DFT results

Crystal	Space group	Case	observed	Functional	Remark	Volume [Å³ per atom]
AgAu$_3$ZnGa	P2$_1$/m	-	-	r2SCAN	-	16.8
Nd$_3$BiO$_4$Cl$_4$	Pmm2	-	-	r2SCAN	-	18.7
La$_2$MgCrO$_6$	C2/m	-	-	r2SCAN+U	-	11.8
ZnInPS	R3m	-	-	HSE06+D3	-	22.2
rock-salt KCl	Fm-3m	-	volume = 30.94 Å³/atom (diffraction)	PBEsol, at 300 K with vibrations, on the crystal relaxed again in that	-	31.6
Ac2TeSe2	P-3m1	-	-	r2SCAN+rVV10	-	35.5
rock-salt calcium oxide	-	-	volume = 13.97 Å³/atom (293 K, diffraction)	r2SCAN, at 300 K with vibrations	-	14.0
NaPd3Pb5	P6/mmm	-	-	r2SCAN	-	25.7
Sr$_2$Ru$_2$Si$_2$B	C2/m	-	-	r2SCAN	-	20.4
mercurous iodide (HgI)	I4/mmm	-	volume = 34.92 Å³/atom (150 K, diffraction)	rev-vdW-DF2	-	35.5
wolframite-type nickel molybdate	P2/c	at a pressure of 20 GPa	-	r2SCAN	-	9.6
CaLa$_6$Co$_2$	Immm	-	-	r2SCAN	-	31.4
LiHfRhPb	F$\bar{4}$3m	-	-	LDA	-	16.4
HfCuAg$_3$Zn	R3m	-	-	r2SCAN	-	16.9
W$_2$As$_3$	P2$_1$/m	-	-	r2SCAN	-	18.1
WInO$_4$	Cmmm	-2% uniaxial deformation along [010]	-	MACE-MPA-0 (machine-learned potential)	-	12.6
MgHg$_3$S$_2$Se$_2$	R3m	-	-	r2SCAN	-	21.6
Gd2CuO4	I4/mmm	-	volume = 12.75 Å³/atom (diffraction)	r2SCAN	-	12.8
PbCu$_2$SiTe$_4$	I$\bar{4}$2m	-	-	r2SCAN	-	30.0
calcium carbonate (CaCO$_3$)	Imm2	-	CaCO3 (R-3c): volume = 12.29 Å³/atom (298 K, diffraction)	vdW-DF-C09	-	11.6
PtNiCuAl$_3$	P3m1	-1.2% uniaxial deformation along [1$\bar{1}$00]	-	MACE-MPA-0 (machine-learned potential)	-	13.2
2MC-Sb$_5$O$_7$I	-	-	volume = 19.20 Å³/atom (diffraction)	PBEsol	it relaxed far from the starting structure	18.7
InGa$_4$Al$_2$As$_7$	R3m	-	-	PBEsol	-	23.5
BaYCuCoO5	P4/nmm	-	-	r2SCAN+U	-	12.6
SrRhGe$_2$	Cmcm	-	-	r2SCAN	-	21.1
orthorhombic germanium monosulfide	Pnma	-	volume = 20.48 Å³/atom (diffraction)	rev-vdW-DF2	-	20.8
Ti$_3$Ni$_2$AgAl$_{15}$	Cm	-	-	r2SCAN+rVV10	-	15.5
Ba$_3$FeTa$_2$O$_9$	C2/m	-	-	r2SCAN+U	-	13.9
TaMn$_2$Al$_5$	I4/mmm	-	-	r2SCAN	-	14.5
Be2CdS2Se	Cmc21	-	-	SCAN0	-	18.0
SrZn$_2$GaGe	Fmm2	-	-	PET-OMat-S (machine-learned potential)	-	20.8
CoV	P4/mmm	-	-	HSE06	-	11.2